Computed values

Crystal & Space group & Functional & Remark & Result & experiment \\
\hline
InB$_3$N$_3$P & #38 & DFT (PBEsol) & doubtful & 589 nm reflectivity 33.69 %; real part of the complex refractive index at 589 nm 2.664 & - \\
Cu$_2$RhY$_3$ & #123 & r2SCAN meta-GGA & - & electronic density of states at the Fermi level N(E$_F$) 0.67 per eV per atom & - \\
MoCoBa$_2$O$_6$ & #225 & r2SCAN+U & - & volume 13.3 Å3/atom & volume = 13.22 Å³/atom (diffraction) \\
Fr$_2$ZrP$_2$O$_8$ & #164 & r2SCAN meta-GGA & - & ΔE$_{hull}$ 0.0 meV/atom; mass density 4.82 g/cm³; ΔH$_f$ (incl. SOC) -2.790 eV atom⁻¹ & - \\